Computed values

crystal  symmetry  system  functional  remark  result  measured
NaMgAs  F-43m  -  r²SCAN  -  formation energy from the elements -0.71 eV/atom  -
GaScZn3O6  R3m  at 300 K  r²SCAN  -  median heat-carrier MFP 81 nm; v_median of heat-carrying phonons 2.9 km/s; median lifetime of heat-carrying phonons 28 ps  -
InAu  Pnma  +2.4% uniaxial strain along [100]  r²SCAN+SOC  -  calculated band gap 0.00 eV  unstrained InAu (phase not stated): band gap = 0 eV (a metal, no gap)
MgBaH4  Cmcm  -  r²SCAN  -  formation energy relative to the convex hull 5 meV/atom; atomisation energy per atom 2.69 eV/atom; volumetric mass density 3.40 g/cm³  -
CdZrMg  P4/nmm  -  LDA  -  calculated band gap 0.00 eV  -
AlPdLu  P-62m  -  r²SCAN  -  ħω_p (intraband, unscreened) 4.75 eV; lowest bare plasma energy over all polarisations 3.99 eV; lowest-energy plasmon 15.15 eV; −ε′/ε″ (633 nm) 0.18; solar absorptance αs (opaque) 38 %; visible light transmittance of a 10 nm film 34 %  -
Ga3Rh2Ru  P4/mmm  -  LDA  -  D(E) averaged from about 0.4 eV below to about 0.4 eV above EF 0.350 states/eV per atom  -
FeYKCl6  C2  -  r²SCAN+U+rVV10  -  cell volume per atom 28.3 Å^3/atom  -
Co2FeSi  Fm-3m  -  vdW-DF  -  formation energy from the elements -0.25 eV/atom  formation enthalpy = -154 kJ/mol (powder, 298 K, high-temperature direct synthesis calorimetry)
LiHoO2  P21/c  -  r²SCAN shifted to the HSE06 gap  -  n (E ∥ b, λ = 589 nm) 1.84; real part of the refractive index at 589 nm with the electric field 47° off the a axis 1.84; n at 589 nm along the indicatrix axis 18° from the crystallographic c axis 1.86  -
PtRh3Ba8  R-3m  -  r²SCAN+rVV10  -  reflectance dip wavelength 410 nm; reflectivity at the dip 36 %  -
Ga3Ba2Ge5  P-4m2  -  r²SCAN  -  absorptive part ε2 of the interband dielectric function averaged from 800 to 2500 nm 28  -
Y3BiS2  P-3m1  -  HSE06  -  calculated band gap 0.00 eV  -
Sr2VP3O12  C2/c  -  r²SCAN  -  P–O nearest-neighbor distance 1.48 Å; V–O nearest-neighbor distance 1.82 Å; Sr–O nearest-neighbor distance 2.43 Å  -
InGaSTe  P3m1  -  HSE06+D3(BJ)  -  calculated band gap 0.54 eV  -
Ba2CN2Br2  C2/m  -  r²SCAN  -  GH 11.16 GPa; modulus of elasticity (Hill average) 30.31 GPa; νH 0.359; polycrystalline longitudinal elastic wave velocity vl 3.471 km/s; vt (polycrystal) 1.629 km/s; elastic-constant Debye temperature TD 182.5 K  -
LiO  P-62m  +2% uniaxial strain along [1-100]  HSE06  -  calculated band gap 4.12 eV  unstrained LiO (P63/mmc): optical gap = 3.0 eV (powder, 295 K, UV/Vis diffuse reflectance)
Mg2CuAgAs2  Pm  -  r²SCAN  -  average Bader charge of Mg 1.63 e; average Bader charge of Cu -0.44 e; average Bader charge of Ag -0.63 e; average Bader charge of As -1.10 e  -
tungsten(IV) selenide (WSe2)  P6_3mc  valence-band holes  r²SCAN+SOC  The undoped crystal's own electrons and holes change the coefficient by 10 μV/K or more up to 10¹⁸ per cm³ at 900 K, and the second set's often at heavier doping and lower temperature too. Those values hang on the gap, and on giving electrons and holes the same relaxation time. r2SCAN usually makes a gap too narrow. HSE06 gives these bands a gap of 1.46 eV  thermoelectric power at 600 K and a carrier density of 1e+18 cm⁻³ 603 μV K⁻¹; thermoelectric power at 600 K and a carrier density of 1e+19 cm⁻³ 406 μV K⁻¹; thermoelectric power at 600 K and a carrier density of 1e+20 cm⁻³ 222 μV K⁻¹; thermoelectric power at 600 K and a carrier density of 1e+21 cm⁻³ 75 μV K⁻¹  -
TiLaSi  P4/nmm  -  r²SCAN  -  Ti–Si nearest-neighbor distance 2.68 Å; La–Si nearest-neighbor distance 3.14 Å  -
TeSe5  C2  -  r²SCAN  -  cell volume per atom 30.2 Å^3/atom  -
ordered ZnSiSb0.5As1.5  C2  at 600 K  r²SCAN  -  50% thermal conductivity accumulation frequency 45 cm^-1; 90% thermal conductivity accumulation frequency 100 cm^-1  -
NiSrGe2  Cmcm  -  r²SCAN  -  interband ε2 at 3 eV 11; interband ε2 at 5 eV 6.4  -
AlPt5Hf  P4/mmm  -  r²SCAN  -  real part of the relative permittivity at 633 nm 23; imaginary part of the dielectric function at 633 nm 36  -